First-principles data

Compound	Symmetry	Case	Method	Remark	Computed bandgap energy [eV]	expt.
BiSeBr	P2₁/m	on the lattice of BiTeBr	DD-r²SCANH+SOC	-	1.67	unstrained BiSeBr (Pnma): optical gap 1.54 eV (light polarised E perpendicular to c)
Na2TiV2O6	C2/m	-	HSE06	-	2.41	-
(112̄0) Zn₄RhIrSi₂ surface	P6̄m2	10.1 Å film	SOGGA	-	0.00	-
B3 ZnO	-	-	r2SCAN	-	1.12	band gap 3.27 eV (zinc blende)
Zn₄BeS₅	I4̄m2	on the lattice of BeZn4Se5	HSE06	-	3.01	-
NiPdPtFe₅	Amm2	-	OFR2	-	0.00	-
CrY₂BaN₄	Cmcm	-	HSE06	-	0.80	-
VS₂O₈	C2/m	-	HSE06	-	3.04	-
ZnK₂Cl₄	Pnma	-	HSE06	-	5.96	-
PrPS₄	I4₁/acd	-	r2SCAN	4f levels left out	2.69	-
GaMn₇	I4/mmm	-	BLYP	-	0.00	-
HfIn₂CdO₆	P6̄m2	-	LDA	-	0.00	-
HSeF	P1	-	r²SCAN+rVV10	-	0.00	-
1T-HfS₂	P3̄m1	+3% uniaxial strain along [1-100]	DSH	-	1.92	unstrained HfS2 (1T, CdI2-type, P-3m1): band gap 1.99 eV (300 K, optical absorption)
Hg2ZnTe3	Cc	(010) surface, 20.3 Å film	HSE06	-	1.06	-
GaAg₂CsF₆	R3̄	-	HSE06	-	4.30	-
BClBrI	P21/m	-1% biaxial strain in the (010) plane	PBE0	-	5.23	-
WBa₂K₃O₆	P1̄	-	HSE06	-	1.08	-
(112̄0) VMnRbCl₆ surface	P312	6.3 Å film	r2SCAN	-	1.27	-
W₂N₃	P3₁	-	r2SCAN	-	0.00	-
Ag₃Y₄Ca₂	Amm2	-	HSE06	-	0.00	-
Ru₂MnBa₃O₉	P3̄m1	-	HSE06	-	1.94	-
Sc4SnSbTe2	P2/m	-	r²SCAN+rVV10	-	0.00	-
TaSrK₅P₄	Cc	-	r²SCAN+rVV10	-	1.56	-